Computed values

## La₂Au₃Ge (Pmm2, no. 25)
DFT-r2SCAN results
DOS at E_F: 0.53 per eV per atom

## indium orthovanadate-V, Re at the In position, 1 out of 4
DFT-HSE06 results
computed maximum gap around the Fermi energy: 1.163 eV
computed occupied-unoccupied gap: 0.617 eV
total magnetization of the cell: 4 μB
maximum atom-resolved spin moment: 1.342 μB

## Zr2TeO6 (P21/c)
r²SCAN+D4 results
ρ_calc: 5.95 g/cm^3
energy above the convex hull of competing phases: 36 meV per atom

## C₁₂H₁₈Dy₂N₂NiO₂₀ (P-1, no. 2)
r²SCAN+U+rVV10 results
C11: 49.4 GPa
C12: 17.9 GPa
C13: 27.2 GPa
C22: 28.8 GPa
C23: 17.3 GPa
C33: 62.4 GPa

## U4PSe3 (P2/m)
DFT-r2SCAN results
DOS at E_F: 0.54 per eV per atom

## TaNbInC (P-3m1, no. 164)
DFT-PBEsol results
frequency of the lowest Γ-point optical mode (negative values denote imaginary frequencies): 61.65 cm-1
phonon-limited in-plane resistivity ρ_ab at room temperature: 17.09 micro-ohm cm
phonon-induced electrical resistivity in the c direction at room temperature: 35.85 micro-ohm cm
λ: 0.337
electron mean free path at room temperature: 7.460 nm

## Bi2Al4O9 (Pbam)
r²SCAN+rVV10 results
bulk modulus K: 127 GPa
experiment: bulk modulus = 122 GPa (synchrotron powder XRD in diamond anvil cell)

## monoclinic Ce₃Al
DFT-r2SCAN results
μ_0M_s: 0.32 T
degree of spin polarisation at the Fermi energy: 38 %

## La₃C (R-3m, no. 166)
DFT-r2SCAN results
DOS near E_F (about ±0.2 eV): 1.145 states/eV per atom
mean carrier speed at the Fermi energy: 2.700 10⁵ m/s
direction-averaged Drude plasma frequency: 3.298 eV
basal-plane Drude plasma energy ħω_p: 3.606 eV
c-axis Drude plasma frequency: 2.574 eV
direction-averaged ρλ: 16.71 10⁻¹⁶ Ω m²

## zinc monoxide, Mg at the Zn position complexed with Si at the Zn position
DFT-HSE06 results
M_tot (q = +2): 0 μB

## MgBeZn₂Te₄ (R3m, no. 160)
DFT-r2SCAN results
frequency of the lowest Γ-point optical mode (negative values denote imaginary frequencies): 34.28 cm-1

## titanium(IV) oxide (I4/mmm, no. 139)
DD-PBE0 results
computed E_g: 6.71 eV
experiment: TiO2 (phase not stated): band gap = 3.2 eV (bulk)